First-principles data

PBEsol run on hexagonal close-packed Mg finished: entropy at 298.15 K = 31.47 J/(mol K) [measured: standard entropy = 32.55 J/(mol K) (298 K)]
PBEsol, quasi-harmonic to first order, at constant pressure, with the electrons' part, if any run on layered alpha-LiAlO₂ finished: PBEsol specific heat at constant pressure at 300 K = 70.8 J/(mol K) [measured: heat capacity = 67.83 J/(mol K) (α, 298.15 K)]
r²SCAN, harmonic run on rhombohedral LaCuO₃ finished: vibrational contribution to the entropy at 298 K using the r²SCAN functional = 110.5 J/(mol K), lowest wavenumber of the cell-doubling phonons calculated with r2SCAN (negative if imaginary) = 66 1/cm, highest Γ-point phonon frequency without LO-TO splitting (r2SCAN) = 599 1/cm, average phonon frequency (r2SCAN) = 301 1/cm, r2SCAN ZPE = 56.0 meV atom⁻¹, largest imaginary phonon frequency (r2SCAN, given as negative, 0 if none) = 0 1/cm
PBEsol run on AlB2-type TaB₂, at p = 9 GPa finished: min. optical phonon freq. at Γ (imag. as negative) = 434.6 1/cm, mean coefficient of linear thermal expansion at T = 300 K = 5.234 ppm/°C, linear thermal expansivity normal to the c-axis at 300 K = 2.860 ppm/°C, linear thermal expansion coefficient parallel to the c axis at 300 K = 9.984 ppm/°C, average Grüneisen parameter at 300 K = 1.825, isobaric heat capacity at 300 K = 49.02 J/(mol K) [measured: TaB2 (AlB2 type, P6/mmm) at ambient pressure: heat capacity = 48.12 J/(mol K); TaB2 (P6/mmm) at ambient pressure: linear thermal expansion coefficient = 5.85 10⁻⁶/K (polycrystal, in the basal plane, 298 to 1023 K, high-temperature X-ray diffraction), linear thermal expansion coefficient = 7.14 10⁻⁶/K (polycrystal, along c, 298 to 1023 K, high-temperature X-ray diffraction); TaB2 (hexagonal, P6/mmm) at ambient pressure: linear thermal expansion coefficient = 8.46 10⁻⁶/K]
PET-OMAD-S (machine-learned potential) run on Ti2CN [P4/mmm] finished: mean coefficient of linear thermal expansion at T = 300 K = 6.921 ppm/°C, average Grüneisen parameter at 300 K = 1.773, isobaric heat capacity at 300 K = 70.52 J/(mol K), entropy at 298.15 K = 52.76 J/(mol K) [measured: TiC0.5N0.5 (alloy, Fm-3m): linear thermal expansion coefficient = 8.8 10⁻⁶/K (298 to 1273 K, high-temperature powder XRD)]
r²SCAN+D4, quasi-harmonic to first order, at constant pressure run on Ag₃SO₄ [Fm3̄m] finished: CP (r²SCAN, T = 300 K) = 155.2 J/(mol K)
r²SCAN+rVV10, harmonic, at constant volume run on LiBF₄ [I4₁/a] finished: isochoric heat capacity at 298 K from r2SCAN harmonic lattice dynamics = 101.4 J/(mol K)
PET-OMat, harmonic, on a structure that the potential relaxed and DFT didn't run on NaUVO₆ (sodium uranium vanadium oxide) [Cmcm] finished: ω_upper/ω_lower of the lowest phonon gap (MLIP, 1 if none) = 1.08, vibrational zero-point energy calculated with a machine learning force field = 62.5 meV atom⁻¹, vibrational contribution to the entropy at T = 298 K (ML potential) = 208.8 J/(mol K)
PET-OMAD-S (machine-learned potential) run on bcc W finished: mean coefficient of linear thermal expansion at T = 300 K = 5.193 ppm/°C, average Grüneisen parameter at 300 K = 1.824, isobaric heat capacity at 300 K = 24.00 J/(mol K), entropy at 298.15 K = 33.84 J/(mol K) [measured: linear thermal expansion coefficient = 4.59 10⁻⁶/K (bcc), Grüneisen parameter = 1.65 (298 K, ultrasonic bulk modulus with handbook expansion and heat capacity), heat capacity = 24.5 J/(mol K) (bcc, 298 K), standard entropy = 7.806 cal/(mol K) (298.15 K, low-temperature calorimetry)]
PBEsol, quasi-harmonic to first order, at constant pressure run on CaDyReH₆ (calcium dysprosium rhenium hydride) [F4̄3m] finished: PBEsol specific heat at constant pressure at 300 K = 121.5 J/(mol K)
PBEsol, harmonic run on Li3ScSb2 [P-3m1], element: Sb finished: ratio of upper to lower edge frequency of the lowest phonon band gap (PBEsol, 1 if no gap) = 1.11, harmonic ZPVE at the GGA-PBEsol level = 41.0 meV atom⁻¹, vibrational entropy at 298 K (PBEsol) = 176.4 J/(mol K), PBEsol antimony phonon band center = 103 1/cm, average force constant of the Sb atoms from DFT-PBEsol = 96 N/m, Sb RMS thermal displacement per Cartesian direction at 0 K from PBEsol = 0.0395 Å
a learned potential, harmonic, on a structure that the potential relaxed and DFT didn't run on Cs₂Se (cesium selenide) [P4/nmm] finished: ω_upper/ω_lower of the lowest phonon gap (MLIP, 1 if none) = 1, vibrational zero-point energy calculated with a machine learning force field = 12.2 meV atom⁻¹, vibrational contribution to the entropy at T = 298 K (ML potential) = 171.3 J/(mol K)